Calculated properties

Compound; Space group; Case; Functional; Remark; Result; experiment
InPtIrSc; I-4m2, tetragonal; -; DFT-r2SCAN; -; "plasma frequency 5.33 eV; rms Fermi velocity 8.80 ×10⁵ m/s; resistivity times mean free path 15.5 ×10⁻¹⁶ Ω m²; lowest plasma frequency 2.82 eV; highest plasma frequency 8.33 eV; resistivity times mean free path along best axis 6.50 ×10⁻¹⁶ Ω m²"; -
Bi2GeO5; Cmc2_1, orthorhombic; -; G₀W₀@r2SCAN; -; computed band gap by G0W0 4.15 eV; Bi2GeO5 (orthorhombic, Cmc21): optical gap = 3.35 eV (powder, nanostructure, from absorption edge near 370 nm, nanosheet microflowers, UV-vis diffuse reflectance)
IrRuHf2; P4/mmm, tetragonal; -; DFT-r2SCAN; -; volume 17.1 Å³ per atom; -
SrGaP; P3m1; -; PET-OMAD-S (machine-learned potential); -; volume 23.5 Å³ per atom; -
RuThSi3; I4mm, tetragonal; -; DFT-r2SCAN; -; "electrons per atom (filled shells, Th 6d) 2.8; band centre from the Fermi level (filled shells, Th 6d) -3.59 eV; electrons per atom (filled shells, Th 5f) 0.6; band centre from the Fermi level (filled shells, Th 5f) -2.01 eV; electrons per atom (filled shells, Ru 4d) 7.6; band centre from the Fermi level (filled shells, Ru 4d) -3.02 eV"; -
Cu2NiPt; I4/mmm, tetragonal; -; r2SCAN+rVV10; doubtful; mean Fermi velocity 3.246 10⁵ m/s; -
HfS3; P2_1/m, monoclinic; -; DFT-PBEsol; -; computed smallest direct gap 1.025 eV; HfS3 (monoclinic ZrSe3-type, P21/m): smallest direct gap = 2.3 eV (nanostructure, UV-vis-NIR absorption)
TiW2S5Te; Cm, monoclinic; -; HSE06+D3; -; "density 6.546 g/cm³; mean distance to the nearest neighbour 2.415 Å; lattice constant a 16.06 Å; lattice constant b 3.247 Å; lattice constant c 7.468 Å; β of the conventional cell 113.6 °"; -
PdNiF6; R-3, rhombohedral; (0001) face, terminated by a half layer of Ni over 3 F; r2SCAN+U; -; surface energy 0.74 J/m²; -
FeTi3Sn2P6O24; P1, triclinic; -; r2SCAN+U; -; magnetisation 0.099 T; -
Nb6YbK2Cl18; R-3, rhombohedral; -; DFT-r2SCAN; -; energy of formation -1.81 eV per atom; -
LuCu3Al2; Cmmm; -; DFT-r2SCAN; -; "mean Bader basin volume (Lu) 15.1 Å³; mean Bader basin volume (Cu) 17.7 Å³; mean Bader basin volume (Al) 11.5 Å³"; -
MnLa2BaSe5; I4/mcm, tetragonal; T/K = 600; r2SCAN+rVV10; -; "cubic forces at classical thermal displacements percent of harmonic 27; four phonon percent of heat carrying phonons scattering 22; tunnelling percent of conductivity 40"; -
SrCo(AsO4)(OH); P212121; -; r2SCAN+U; -; "electron mass (along a) 0.48 m_e; electron mass (along c) 0.48 m_e; electron mass (along b) 0.50 m_e"; -
spinel MgRh2O4; Fd-3m; -; DFT-r2SCAN; -; volume 11.2 Å³ per atom; volume = 11.08 Å³/atom (diffraction)
AlTaTi2C2; P6_3/mmc, hexagonal; -; DFT-r2SCAN; -; states at the Fermi level 0.38 per eV per atom; -
YAu2Zn5; Immm; -1.5% biaxial strain in the (001) plane; DFT-PBEsol; -; volume 17.0 Å³ per atom; -
PuPbTl2F8; Pmmm, orthorhombic; -; DFT-HSE06; -; computed least direct gap 2.73 eV; -
BeZnGe2Bi4; I-4, tetragonal; -; DFT-PBEsol; "metallic, and in good metals electrons carry most of the heat; the lattice part leaves out scattering by electrons, so may be too high"; "lowest optical phonon at the zone centre (negative if imaginary) 35.65 cm⁻¹; mean lattice thermal conductivity at 300 K 8.497 W/(m K); lattice thermal conductivity across the c axis at 300 K 8.883 W/(m K); lattice thermal conductivity along the c axis at 300 K 7.725 W/(m K); mean lattice thermal conductivity at 300 K with a single isotope of each element 8.584 W/(m K)"; -
Bi2Ba3O8; R-3m, rhombohedral; (01-15) face; DFT-r2SCAN; perhaps lowered by a distortion; surface energy 0.52 J/m²; -
PtLaCa2O6; P2_1/c, monoclinic; -; DFT-HSE06; -; computed band gap 0.88 eV; -
Ga2V2Y; I4/mmm, tetragonal; at a pressure of 20 GPa; PET-OMat-S (machine-learned potential); without LO-TO splitting; top optical phonon 320 cm⁻¹; -
ordered Rb0.4K0.6F; C2/m, monoclinic; -; DFT-r2SCAN; -; "electron mass (along b) 0.52 m_e; electron mass (across that direction) 0.57 m_e"; -
HgLiNaGe; Pnma, orthorhombic; (100) face; DFT-r2SCAN; -; surface energy 0.31 J/m²; -